Task: estimate the r²SCAN result for OS2Sr3 [P-3m1].
Answer: E_hull 103 meV atom⁻¹, cohesive energy Ec 4.89 eV atom⁻¹ and theoretical density 4.00 g/cm3

Q: What does r²SCAN with HSE06 band edges give for F on the O site (FO) in BaF4GeO [Pbcm]?
A: The E_ZPL (hole capture, initial charge -1) is 4.12 eV, the relaxation energy E_rel (hole capture, initial charge -1) is 2.09 eV, the average phonon energy for hole capture in charge state -1 is 48 meV, the Huang–Rhys factor (lower bound) for hole capture in the -1 charge state is 43.3, the classical barrier for nonradiative hole capture in charge state -1 is 0.50 eV and the luminescence peak if a centre of charge -1 captures a hole radiatively is 2.03 eV.

Q: What does HSE give for CdLa [Cmcm]?
A: The minimum optical phonon frequency ω_min at the Γ point (imaginary modes negative) is 65.79 cm⁻¹.

Task: estimate the r²SCAN+rVV10 result for cubic ScN(100) covered by cubic La2O3(110).
Answer: work of separation 0.87 J/m², smallest cross-interface atomic separation 2.12 Å and dipole-induced potential shift at the interface -1.51 eV

Q: What does r²SCAN give for CdCu2GeS2Se2 [C2]?
A: The Vzz at the S nucleus is 11.7 ×10²¹ V/m², the asymmetry parameter of the electric field gradient at S is 0.24, the modulus of the sulfur nuclear quadrupole coupling e²Qq/h is 19.7 MHz and the maximum sulfur nuclear quadrupole resonance (NQR) frequency is 9.92 MHz.

Q: What does r²SCAN give for As4Cu2GeSi [I-4]?
A: The average QTAIM charge of Cu is 0.23 e, the average QTAIM charge of Ge is 0.46 e, the average QTAIM charge of Si is 1.12 e and the average QTAIM charge of As is -0.51 e.

Task: estimate the HSE result for AlMoRu [I4mm] (remark: doubtful: it includes the strain energy of another functional's geometry).
Answer: formation energy from the elements -0.45 eV atom⁻¹

Q: What does GGA-PBEsol give for lanthanum orthoniobate [Cmc2_1]?
A: The cell volume per atom is 13.4 Å3/atom.
In the lab, LaNbO4 (C2/c) shows a volume of 13.85 Å³/atom (diffraction).

Q: What does r²SCAN+U give for Ag2MnO8SrV2 [C2/c]?
A: The net magnetic moment μ is 0.36 μ_B/atom.

Q: What does r²SCAN give for zinc-blende BeS [F-43m] (+2% biaxial strain in the (110) plane, other dimensions held)?
A: The minimum optical phonon frequency ω_min at the Γ point (imaginary modes negative) is 520.1 cm⁻¹.

Q: What does TM give for Al2Au2Ba [P4/nmm]?
A: The DOS near EF (about ±0.2 eV) is 0.615 states/eV per atom.

Task: estimate the r²SCAN+rVV10 result for tin(II) oxide [Pmn2_1].
Answer: specific heat capacity at constant volume cV (T = 298 K) 0.315 J/(g K)

Task: estimate the HSE result for InS [Cmcm].
Answer: DOS near EF (about ±0.4 eV) 0.311 states/eV per atom

Task: estimate the r²SCAN result for N8NbTi7 [Fm-3m].
Answer: formation energy from the elements -1.84 eV atom⁻¹

Q: What does r²SCAN+rVV10 give for C18H15BrF3NO [P1]?
A: The Vzz at the O nucleus is -14.8 ×10²¹ V/m², the asymmetry parameter of the electric field gradient at O is 0.32, the modulus of the oxygen nuclear quadrupole coupling e²Qq/h is 9.16 MHz, the maximum oxygen nuclear quadrupole resonance (NQR) frequency is 2.70 MHz, the Vzz at the N nucleus is -6.99 ×10²¹ V/m² and the asymmetry parameter of the electric field gradient at N is 0.37.

Task: estimate the DFT-LDA result for lithium titanium disulfide [R3m].
Answer: formation energy from the elements -1.52 eV atom⁻¹

Q: What does r²SCAN give for Ag substituting for Sn in L12 Ni3Sn [Pm-3m] (1 in 8)?
A: The substitution energy E_sub is 2.10 eV.

Q: What does r²SCAN+rVV10 give for Hf0.67La0.33ON0.56 glass (remark: a learned potential made the glass)?
A: The Cahill-Pohl minimum thermal conductivity at 300 K is 0.79 W/(m·K), the high-temperature limit of the Cahill-Pohl minimum thermal conductivity is 0.86 W/(m·K), the vL is 4.51 km s⁻¹ and the transverse sound velocity is 2.33 km s⁻¹.

Task: estimate the r²SCAN+rVV10 result for Li2PbPdCl8 [P-1].
Answer: E_hull 76 meV atom⁻¹, cohesive energy Ec 3.05 eV atom⁻¹, theoretical density 3.63 g/cm3 and SOC-corrected formation energy -1.249 eV atom⁻¹

Task: estimate the r²SCAN result for CaNa2SSiTe3 [Cm].
Answer: theoretical density 3.822 g/cm3, average nearest-neighbor distance 2.539 Å, lattice parameter a 7.506 Å, lattice parameter b 11.11 Å, c-axis lattice parameter 6.408 Å and interaxial angle β in the conventional cell 120.6 deg

Q: What does r²SCAN+rVV10 give for S4SbU [P2/m]?
A: The hole effective mass at 5° from the c* axis is 0.47 m_e, the mh* along b is 3.0 m_e and the hole effective mass at 5° from the a axis is 4.0 m_e.

Task: estimate the r²SCAN result for DyNaO2 [I4_1/amd] (remark: 4f levels left out).
Answer: E_hull 0.0 meV atom⁻¹ and theoretical density 6.69 g/cm3

Q: What does r²SCAN give for Co2NiRh [Pmma]?
A: The formation energy from the elements is 0.01 eV atom⁻¹.

Task: estimate the r²SCAN result for Al3Au4Ca2Sn [P-4m2].
Answer: reflectance trough wavelength 400 nm and reflectance at the dip minimum 48 %